DFT results

- Co4GaGe3 (R3, no. 146): DFT-r2SCAN density 8.87 g/cm³, energy above competing phases 39 meV/atom, cohesive energy 4.26 eV/atom, states at Fermi level 0.19 per eV per atom
- La3Ir4Sn4 (I-43m, no. 217): DFT-r2SCAN net spin moment (with spin-orbit coupling) 0.95 μB per formula unit
- strontium zinc silicate (P-421m, no. 113): DFT-r2SCAN electronic permittivity 2.83, ionic permittivity 5.33, refractive index 1.68, birefringence 0.010, reflectance below the gap 0.065, electronic polarisability 15.0 Å³ per formula unit
- Au2InAsSe4 (P1): r2SCAN+rVV10 shear modulus 11.1 GPa, Young's modulus 28.9 GPa, Poisson ratio 0.30, density 7.37 g/cm³, hydrostatic bulk modulus 17.8 GPa, universal anisotropy index 8.3
- LaRh (Cmcm): MS2 volume 22.9 Å³/atom
- PdAl3Bi3 (I4mm, no. 107), lattice fixed to that of PdIn3Bi3: DFT-PBEsol calculated band gap 0.00 eV
- ilmenite-type ZnSnO3 (R-3), As substituting for Zn, 1 in 8: PBEsol+U calculated widest gap near the Fermi level 1.359 eV, calculated gap between filled and empty levels 0.000 eV; vs experimental value: undoped ZnSnO3 (R-3): band gap 3.7 eV (powder, optical absorption)
- Cr0.5Zn0.5Pt3 (Pm-3m, no. 221), random alloy: DFT-r2SCAN mixing energy -11.9 meV/atom, interaction parameter -0.190 eV per shared site, density 18.08 g/cm³, volume above Vegard's law -0.1 %
- ZrNb13N (P4/mmm, no. 123): linear response in PBEsol electron-phonon coupling λ 1.19
- ordered GaP0.8Sb0.2 (Cm, no. 8): HLE17 calculated band gap 0.99 eV
- HfTiZr4Sn4 (P4/m): DFT-r2SCAN (remark: doubtful) lattice constant c 3.937 Å
- AgCu4CoSn2 (Pmm2, no. 25), -2% (010) biaxial strain: optPBE-vdW (remark: doubtful) net magnetic moment 0.10 μB/atom